Simulation summary

Ba2TbWO6 (Fm-3m) / r²SCAN / compression modulus: 153 GPa
Y4LuP5 (I4/m) / LAK / density of states N(E) averaged over approximately EF ± 0.2 eV: 0.049 states/eV per atom
NbRhCoZn (I-4m2), at 20 GPa / LDA / density of states N(E) averaged over approximately EF ± 0.2 eV: 0.398 states/eV per atom / avg. Fermi velocity vF: 4.902 10⁵ m/s
spinel cobalt rhodite / HSE / net magnetic moment μ: 0.00 Bohr magnetons per atom
Mg2InPN4 (Pmn2_1), indium-on-nitrogen antisite, site 4b at 0.21 0.82 0.1, in equilibrium with the phases into which the crystal would decompose / r2SCAN with HSE06 band edges (remark: further charges may be stable) / E_f(q = +2, EF = E_VBM): 2.73 eV / E_f(q = +1, EF = E_VBM): 5.03 eV / E_f(q = 0, EF = E_VBM): 7.43 eV / E_f(q = -1, EF = E_VBM): 10.53 eV / E_f(q = -2, EF = E_VBM): 14.51 eV
AgPtGaO4 (Imma) / r2SCAN shifted to the HSE06 gap / index of refraction for a-polarized light (589 nm): 2.51 / n (E ∥ b, λ = 589 nm): 2.70 / refractive index along the c axis at 589 nm: 2.57
NiRhPt2 (I4/mmm) / r²SCAN / modulus of the Ni atomic spin moment with SO coupling: 0.94 μB / modulus of the Rh atomic spin moment with SO coupling: 0.81 μB / modulus of the Pt atomic spin moment with SO coupling: 0.33 μB / total ms (with SOC): 2.30 μB per formula unit
α-CdSO4 (Pmn21) / r²SCAN / specific heat cv at 298 K: 0.479 kJ/(kg K)
MgNiGe3As4 (P2_1) / r2SCAN+rVV10 / ΔEf: -0.16 eV per atom
Cs2La2Ta3NbO14 (Cmm2), (001) surface / r²SCAN (remark: may be polar) / surface energy: 1.52 J/m^2
SrLaPt2Ge4 (Amm2) / r²SCAN / unscreened Drude ħω_p: 4.42 eV / lowest of the three principal unscreened plasma energies: 2.49 eV / ħω of the lowest plasmon: 13.12 eV / solar absorptivity of the opaque material: 45 % / visible transmittance T_vis at a film thickness of 10 nm: 33 % / hyperbolic bandwidth: 0.00 eV
Sc6Ru5Sn (Immm), (001) slab, 20.3 Å film / r2SCAN+D3(BJ) / surface energy: 2.59 J/m^2
PdCu6Zn (P-6m2) / r²SCAN / absorptive part ε2 of the interband dielectric function averaged from 800 to 2500 nm: 35
SrBi2Te4 (R-3m) / r2SCAN+rVV10 / maximum acousto-optical figure of merit n⁶p²/(ρv³) for longitudinal sound waves: 2101 10⁻¹⁵ s³/kg / max. Brillouin FOM (n⁷p²/ρv): 36131.8 10⁻⁹ m² s/kg / pressure derivative of the average refractive index (dn/dP): 146.88 10⁻³ per GPa / stress-optical constant C_max: 169.03 per TPa
Ba3Sn2MoO9 (C2/m) / r2SCAN+U / second-order elastic constant C46: 11.2 GPa
Rb3BAsP (Cc) / r2SCAN+rVV10 / effective mass mn* for electrons 7° away from the c axis: 0.51 m_0 / mn* at 7° to the bc-plane normal: 0.58 m_0 / b-axis electron effective mass: 0.68 m_0
NdZn5 (P6/mmm) / r²SCAN (remark: metallic, and in good metals electrons carry most of the heat) / carrier thermal conductivity at 300 K according to the Wiedemann–Franz law: 27 W/(m·K) / Pugh ratio (K/G): 1.91 / compressional wave velocity: 4.43 km s⁻¹ / vt: 2.46 km s⁻¹ / mean acoustic wave velocity: 2.74 km s⁻¹ / T_Debye: 316 K / κ_min: 0.78 W/(m·K)
Ca2Pd6P3 (P-62m) / r²SCAN / ⟨q_Bader⟩(Ca): 1.44 e / ⟨q_Bader⟩(Pd): -0.28 e / ⟨q_Bader⟩(P): -0.41 e
Ba2TaS2Se2 (I4/mmm), (100) slab, 7.2 Å film / PET-MAD-S 1.6 (machine-learned potential) / surface energy: 0.64 J/m^2
TiWSeTe3 (P3m1) / r2SCAN+rVV10 / lowest ω_opt(Γ) (< 0 if imaginary): 20.60 cm^-1
EuGa2Al2 (I4/mmm) / r²SCAN / interband part of Im ε(ω) at a photon energy of 0.5 eV: 55 / interband part of Im ε(ω) at a photon energy of 0.75 eV: 37 / interband part of Im ε(ω) at a photon energy of 1 eV: 29 / interband part of Im ε(ω) at a photon energy of 1.25 eV: 25 / interband part of Im ε(ω) at a photon energy of 1.5 eV: 24 / interband part of Im ε(ω) at a photon energy of 2 eV: 21
NaMn2Mo2O10H3 (C2/m) / r2SCAN+U / volume: 11.9 A^3/atom
Hf3GaCN (P-3m1) / r²SCAN / ΔEf: -1.18 eV per atom
MnFePd4Ga2 (P4/mmm) / r²SCAN / density of states at the Fermi level: 0.41 per eV per atom
amorphous Al29.4Mg10.1La2.5O58 / r2SCAN+rVV10 (remark: a learned potential made the glass) / optical relative permittivity ε_opt: 2.90 / static dielectric constant (electronic + ionic): 9.91
GaAl3N4 (Pm), nitrogen-on-gallium antisite / r2SCAN with HSE06 band edges / number of unpaired electrons per defect of charge +2: 0.00 / number of unpaired electrons per defect of charge +1: 1 / number of unpaired electrons per defect of charge 0: 0.00 / number of unpaired electrons per defect of charge -1: 1 / number of unpaired electrons per defect of charge -2: 0.00 / number of unpaired electrons per defect of charge -3: 1
In3GaSbAs3 (Amm2) / SG4 (remark: without LO-TO splitting) / ω_max(Γ): 233 cm^-1
PtGaAl (F-43m) / r²SCAN / G-modulus: 33.3 GPa / elastic modulus: 92.6 GPa / Poisson's ratio: 0.39 / density ρ: 9.37 g/cm^3 / bulk modulus: 141 GPa / elastic anisotropy (universal index): 0.28
Ac3CuAl2O9 (P-3m1) / r2SCAN shifted to the HSE06 gap / ordinary-ray index of refraction at a wavelength of 589 nm: 2.54 / refractive index along the c axis at 589 nm: 2.44
perovskite CaRhO3 / r²SCAN / Pugh ratio (K/G): 2.43 / compressional wave velocity: 7.13 km s⁻¹ / vt: 3.67 km s⁻¹ / mean acoustic wave velocity: 4.11 km s⁻¹ / T_Debye: 546 K / κ_min: 1.6 W/(m·K); vs experiment: Debye temperature 530 K (from the heat capacity)
C15H14BrN3O4 (P2_1) / r2SCAN+rVV10 / volume: 9.7 A^3/atom
VFeCoAl (F-43m) / GGA-PBEsol / ΔEf: -0.42 eV per atom